Computed values

r2SCAN+rVV10 predicts that C9H9Cl2NO in P-1 has an E_hull of 299 meV atom⁻¹, a cohesive energy of 4.72 eV/atom and a ρ_calc of 1.53 g/cc. r2SCAN+rVV10 gives MnRb2SSe2 in P-1 a per-atom electron population of the occupied Rb(4p) states of 6.0, a DOS-weighted average of E − E_VBM over occupied Rb 4p states of -10.58 eV, a per-atom electron population of the occupied Mn(3d) states of 5.5, a DOS-weighted average of E − E_VBM over occupied Mn 3d states of -2.77 eV, a per-atom electron population of the occupied Se(4p) states of 4.9 and a DOS-weighted average of E − E_VBM over occupied Se 4p states of -1.60 eV. r2SCAN with HSE06 band edges gives Mg on the Cu site (Mg(Cu)) in Cu2Rb2S4Ti in P4_2/mcm (in the growth that favours it most) (remark: further charges may be stable) a defect formation energy with EF halfway between the VBM and CBM of 0.78 eV. r2SCAN+rVV10 gives the Ca3WO6 (10-1) [P2_1/c]/AlInAs2 (112) [P-4m2] [zincblende (110)] interface a W_sep of 1.59 J/m², a minimum interfacial distance of 1.76 Å and an interfacial dipole of -1.39 eV. HSE06 predicts that C14H11ErN2O11 in P-1 (remark: 4f levels left out) has a calculated Eg of 3.8 eV. r2SCAN predicts that Pd3Pt in P-6m2 has a magnetic ordering (Curie) temperature of 392 K, a magnetic ordering temperature in the mean-field approximation of 474 K, a paramagnetic Curie–Weiss temperature of 469 K and an energy width of the spin-wave spectrum of 852 meV. r2SCAN gives a neutral native Te interstitial (Te(i)) in Hf3PTe3 in P2_1/m (28-atom cell, from the pure elements) a ΔEf of 3.5 eV. r2SCAN+rVV10 predicts that La2PtSe in P6_3/mmc has a reflectance trough wavelength of 520 nm and a reflectivity at the dip of 19 %. r2SCAN with HSE06 band edges gives Al on the Sn site (Al(Sn)) in α-PbO2-type O2Sn (in the growth that favours it most) (remark: further charges may be stable) an E_form at the VBM (q = 0) of 2.07 eV and an E_form at the VBM (q = -1) of 3.54 eV. r2SCAN gives Nb2MoCr in P4/mmm a ΔEf of 0.0 eV/atom. r2SCAN+U+rVV10 predicts that Br6CrRh in C2 has an electron band mass of 2.10 m_0. HSE06 + SOC predicts that conduction-band electrons in CrLa6O12 in R-3 (remark: The electrons are so heavy that they may hop rather than move in bands, which the calculation assumes) has a Seebeck coefficient (1e+18 cm⁻³ doping, 600 K) of -811 μV/K, a Seebeck coefficient (1e+19 cm⁻³ doping, 600 K) of -613 μV/K, a Seebeck coefficient (1e+20 cm⁻³ doping, 600 K) of -414 μV/K and a Seebeck coefficient (1e+21 cm⁻³ doping, 600 K) of -213 μV/K. r2SCAN+rVV10 predicts that Cu2GeSiTe4 in Fmm2 has an ωp of 0.55 eV, a r.m.s. Fermi speed of 3.27 ×10⁵ m/s, a figure of merit ρ0λ of 579 ×10⁻¹⁶ Ω m², an ωp,min of 0.41 eV, a largest principal value of ωp of 0.72 eV and a product of resistivity and electron mean free path along the most favourable axis of 333 ×10⁻¹⁶ Ω m². HSE06 + SOC predicts that Sc2Te3 in Fddd has an undoped thermopower S at 300 K with relaxation time inversely proportional to the DOS of 362 μV/K, an undoped thermopower S at 600 K with relaxation time inversely proportional to the DOS of 204 μV/K and an undoped thermopower S at 900 K with relaxation time inversely proportional to the DOS of 149 μV/K. GFN1-xTB (tight binding) predicts that zinc blende InP has a V/N of 27 Å3/atom. As measured, it has a volume of 25.41 Å³/atom (diffraction). r2SCAN predicts that CuLi8N3 in C2/m has a VB1–VB2 splitting of 0.01 eV. r2SCAN predicts that TiNbB4 in Immm (remark: metallic, and in good metals electrons carry most of the heat) has a κe (Wiedemann–Franz, 300 K) of 120 W m-1 K-1, a Pugh's ratio B/G of 1.13, a longitudinal speed of sound of 10.3 km s⁻¹, a transverse sound velocity of 6.56 km s⁻¹, an average speed of sound of 7.21 km s⁻¹, a Debye temp. of 1037 K and a glass limit of κ_lat of 3.0 W m-1 K-1. HSE06 predicts that the Ga–As complex (Ga(As)–As(Ga)) in ZB AsGa has a metastable charge-state transition level (2-/1-) referenced to the VBM of 0.85 eV and a metastable charge-state transition level (2-/1-) under the CBM of 0.50 eV. r2SCAN+rVV10 gives Se4TiTl4 in P2_1/c an E_hull of 0.0 meV atom⁻¹, a cohesive energy of 3.55 eV/atom, a ρ_calc of 7.20 g/cc and a SOC-corrected formation energy of -0.699 eV/atom. Boltzmann equation in PET-MAD, on a structure that the potential relaxed and DFT didn't predicts that HfTe2O6 in P21/c (temperature: 300) has a coherence (tunnelling) conductivity normalised to total κL at 300 K (BTE, MLIP force constants) of 31.00 %, a four-phonon scattering rate normalized to the total rate for heat-carrying phonons at 300 K (BTE with MLP force constants) of 10.0 %, a thermal-conductivity-weighted median phonon mean free path at 300 K from the BTE with a machine-learning interatomic potential of 13.3 nm, a lattice thermal conductivity along the a axis at 300 K from the Boltzmann transport equation with a machine learning interatomic potential of 1.65 W m-1 K-1, a κL along b at 300 K (BTE, MLIP) of 1.38 W m-1 K-1 and a lattice contribution to the c-axis thermal conductivity at 300 K from Boltzmann transport theory with a machine learning potential (MLP) of 1.31 W m-1 K-1. r2SCAN predicts that Ca5CdCu2 in I4/mcm has a ρλ along the worst axis of 26.1 ×10⁻¹⁶ Ω m². r2SCAN predicts that O3-NaTiS2 in R-3m has a width of the hyperbolic region of 0.45 eV and an avg. Im ε_inter for λ from 800 to 2500 nm of 5.1. r2SCAN gives α-Sr2VO4 in I4/mmm (+0.8% biaxial strain in the (100) plane) a V/N of 13 Å3/atom. Experimentally, unstrained Sr2VO4 (I4/mmm) has a volume of 13.22 Å³/atom (diffraction). GW (G0W0@r2SCAN) gives InO(OH) in Pmn21 a calculated Eg of 4.0 eV. Measurements on it find an optical gap of 3.7 eV (at an unstated temperature, by diffuse reflectance, on a powder). CAM-B3LYP predicts that PRuSe in P2_1/c has a calculated lowest direct band-gap energy E_dir of 4.156 eV. r2SCAN with HSE06 band edges predicts that Eu on the Al site (Eu(Al)) in wurtzite AlAs in P6_3mc has a charge-state transition level (1-/0) referenced to the VBM of 0.96 eV and a charge-state transition level (1-/0) under the CBM of 1.43 eV. r2SCAN predicts that Fe3Hf2Ti in P4/mmm has a Hf atomic magnetic moment μ(Hf) of -0.08 μ_B and a Ti atomic magnetic moment μ(Ti) of -0.50 μ_B. r2SCAN+U gives LaO8P2V in C2 (at 300 K) an a-axis phonon thermal conductivity κph of 2.6 W m-1 K-1, a b-axis lattice thermal conductivity of 3.8 W m-1 K-1 and a κ_lat (c axis) of 2.6 W m-1 K-1. DD-RSH-CAM predicts that AgBGeSe4 in I-4 has a calculated lowest direct band-gap energy E_dir of 2.642 eV and a median optical excitation energy of 5.742 eV. r2SCAN+rVV10 shifted to the HSE06 gap predicts that Ag2Bi2Na3Rb in Pm has a calculated absorption onset energy minus bandgap of 0.37 eV, a lowest photon energy with direct absorption coefficient α_dir ≥ 10 μm⁻¹ of 1.49 eV, a direct optical absorption coefficient α at λ = 589 nm of 44 per μm and an ideal PCE at 0.5 μm absorber thickness (direct transitions only) of 16.4 %. r2SCAN+U and HSE06 predicts that O20V5W3 in P1 has an ε∞ of 4.59, a lattice contribution to the static dielectric constant of 10.5, a refractive index (RI) of 2.14, a birefringence magnitude of 0.151, a sub-gap reflectivity R of 0.132 and an electronic polarizability of 46.2 Å³ per formula unit. GW (G0W0@r2SCAN) predicts that palmierite-type Ba3Nb2O8 has a calculated Eg of 6.7 eV.